Simulation summary

r2SCAN+rVV10 run on GaInSb (75.6% Ga) [F4̄3m], configurationally random alloy finished: volume per atom = 29.9 Å3/atom
DFT (r2SCAN) run on Sc₅Ge₃ [P6₃/mcm] finished: volume per atom = 20.1 Å3/atom
DFT (r2SCAN) run on CoSbP [Pbca] finished: volume per atom = 16.2 Å3/atom
vdW-DF2 run on BaB₂PbO₆ [R3̄] finished: volume per atom = 15.1 Å3/atom
rev-vdW-DF2 run on NbSn₃S₂Se₆ [P2/m] finished: volume per atom = 24.8 Å3/atom
DFT (r2SCAN) run on La₃O₄ [C2/m] finished: volume per atom = 18.0 Å3/atom
r2SCAN+rVV10 run on HgZnTe₂ [Pna2₁] finished: volume per atom = 31.2 Å3/atom
hybrid DFT (HSE06) run on Sn₂PbSi [P6̄m2], -2% axial strain in the [0001] direction finished: volume per atom = 31.9 Å3/atom
r2SCAN+rVV10 run on La₂₇As₂₂Te₇ [C2/m], without spin polarization finished: volume per atom = 31.5 Å3/atom
MS-PBEl run on Nb₂N [I4₁/amd] finished: volume per atom = 13.3 Å3/atom
DFT (r2SCAN) run on In₂Se [Pn3̄m] finished: volume per atom = 51.4 Å3/atom
SCAN+rVV10 run on PtSnTe₃S [P3m1], +1% axial strain in the [112̄0] direction finished: volume per atom = 25.5 Å3/atom
r2SCAN+U run on TiTa₃O₆ [R3̄] finished: volume per atom = 13.0 Å3/atom
r2SCAN+rVV10 run on SbSeCl [C2/m], under biaxial strain of +1% in the (100) plane finished: volume per atom = 27.7 Å3/atom
r2SCAN+rVV10 run on Rb2CdUSe4 [P2/m] finished: volume per atom = 30.0 Å3/atom
PBE0 run on Li₂PbHfF₈ [I4̄] finished: volume per atom = 12.6 Å3/atom
DFT (r2SCAN) run on K₃GeF₇ [P4/mbm] finished: volume per atom = 15.3 Å3/atom
DFT (r2SCAN) run on Ba₃PdAs₄ [Immm] finished: volume per atom = 30.6 Å3/atom
DFT (r2SCAN) run on Co2TiAl [P4/mmm] finished: volume per atom = 12.3 Å3/atom
r2SCAN+rVV10 run on PdAuBr₄ [P1̄] finished: volume per atom = 27.5 Å3/atom
PET-OMat-S (machine-learned potential) run on Ta₂Co₃Ir [R3̄m] finished: volume per atom = 13.5 Å3/atom
PET-MAD-S 1.6 (machine-learned potential) run on In₃AlPAs₃ [Pmm2], under an applied pressure of 4 GPa finished: volume per atom = 24.8 Å3/atom
HSE06+D3 run on AgCuCdSiTe₄ [I4̄] finished: volume per atom = 28.3 Å3/atom
DFT (r2SCAN) run on LaCuO₃ [Pnma] finished: volume per atom = 11.5 Å3/atom; vs experimental value: LaCuO3 (P4/mmm): volume 11.59 Å³/atom (diffraction)
DFT (r2SCAN) run on Y₃AlO₆ [R3̄] finished: volume per atom = 13.1 Å3/atom
r2SCAN+rVV10 run on Cs₂AgBr₃ [Pnma] finished: volume per atom = 38.0 Å3/atom
DFT (r2SCAN) run on Ba16GaAl31O64 [P1] finished: volume per atom = 14.9 Å3/atom
DFT (r2SCAN) run on TiSiP [P4/nmm] finished: volume per atom = 14.8 Å3/atom
OFR2 run on NiB₄ [R3̄m], under biaxial strain of +0.8% in the (0001) plane finished: volume per atom = 7.4 Å3/atom
DFT (r2SCAN) run on Sr₃Pd₆As₄P₂ [Immm] finished: volume per atom = 19.2 Å3/atom
DFT (r2SCAN) run on ScAu₃ [I4/mmm] finished: volume per atom = 18.0 Å3/atom
WC run on CaIn₂Sb [P4/mmm] finished: volume per atom = 26.4 Å3/atom